{"formula": "Fe2IrGa", "sg": "F-43m", "xc": "r2SCAN", "volume-specific absorption cross-section σ_abs/V of a small sphere in H₂O (400–700 nm) [μm²/μm³]": 14, "volume-specific absorption cross-section σ_abs/V of a small sphere in H₂O (700–1350 nm) [μm²/μm³]": 5.8}
{"formula": "SrNb2O6", "sg": "P-31m", "xc": "HSE06", "calculated direct band gap [eV]": 5.31, "calculated energy gap including spin-orbit interaction [eV]": 5.28, "lab value": "SrNb2O6 (P21/c): band gap 4.18 eV (powder, UV-vis diffuse reflectance absorption edge)"}
{"formula": "Ca3ZnON2", "sg": "P4/mmm", "xc": "HSE06+SOC", "Seebeck coefficient along a at zero doping and T = 900 K [uV/K]": 32, "undoped c-axis Seebeck coefficient at 900 K [uV/K]": -71}
{"formula": "ScPd3In2", "sg": "P-3m1", "xc": "r2SCAN", "Sc 3d partial density of states at the Fermi level per eV per Sc atom": 0.65, "Pd 4d partial density of states at the Fermi level per eV per Pd atom": 0.22, "In 5s partial density of states at the Fermi level per eV per In atom": 0.062, "In 5p partial density of states at the Fermi level per eV per In atom": 0.43}
{"formula": "Al2InP3", "sg": "P6322", "case": "-3.6% (10-10) biaxial strain", "xc": "r2SCAN", "remark": "without LO-TO splitting", "highest optical phonon frequency at Γ [cm⁻¹]": 401}
{"formula": "Li3Ca2TaSe6", "sg": "C2/m", "xc": "r2SCAN shifted to the HSE06 gap", "calculated offset of the absorption onset above the band gap [eV]": 0.29, "direct absorption onset at α = 10 μm⁻¹ [eV]": 2.17, "α_direct at λ = 589 nm [per μm]": 7.3, "limiting efficiency of a 0.5-micrometre-thick solar cell based on the direct absorption spectrum [%]": 20.3}
{"formula": "Li4RhO4", "sg": "P-1", "xc": "HSE06", "calculated E_gap [eV]": 1.65}
{"formula": "Zr2Ru5AlB2", "sg": "P4/mbm", "xc": "r2SCAN", "NN Ru–B separation [Å]": 2.20, "NN Ru–Al separation [Å]": 2.61, "NN Zr–B separation [Å]": 2.64}
{"formula": "Zn0.9375Cd0.0625O/Zn0.8125Mg0.1875O on a (0001) GaN substrate", "xc": "HSE06+SOC", "ΔEc (second layer relative to the first layer) [eV]": 0.427, "calculated band gap of the first layer [eV]": 2.264, "calculated band gap of the second layer [eV]": 2.844}
{"formula": "Ta3O8", "sg": "Pmma", "xc": "r2SCAN", "stiffness coefficient c11 [GPa]": 303, "stiffness coefficient c13 [GPa]": 162, "stiffness coefficient c33 [GPa]": 310}
{"formula": "ZnBeS2", "sg": "R3m", "xc": "r2SCAN", "position of the strongest infrared absorption band [cm⁻¹]": 443, "maximum IR mode intensity [km/mol]": 988, "total IR intensity [km/mol]": 1841, "frequency of the highest polar LO mode [cm⁻¹]": 633}
{"formula": "In2Ga2BNP4", "sg": "Cm", "xc": "PET-OMAD-S (machine-learned potential)", "vt (polycrystal) [km s⁻¹]": 3.114, "Debye temperature derived from elastic moduli [K]": 394.6}
{"formula": "SnCd4S2Te3", "sg": "I4mm", "xc": "PET-OMAD-S (machine-learned potential)", "remark": "without LO-TO splitting", "highest optical phonon frequency at Γ [cm⁻¹]": 284}
{"formula": "Ba3Pt2Zn4", "sg": "C2/m", "xc": "r2SCAN", "resistivity–mean free path product along the worst axis [×10⁻¹⁶ Ω m²]": 21.9}
{"formula": "Cs3CuBr5", "sg": "Ibam", "xc": "r2SCAN+rVV10", "m*h,∥c [m_e]": 2.3, "effective hole mass parallel to b [m_e]": 2.4, "a-axis hole mass mh,a [m_e]": 7.1}
{"formula": "NaHg6F12", "sg": "R-3", "xc": "r2SCAN", "imaginary part of the interband dielectric function at 3 eV": 0.05, "imaginary part of the interband dielectric function at 5 eV": 1.4}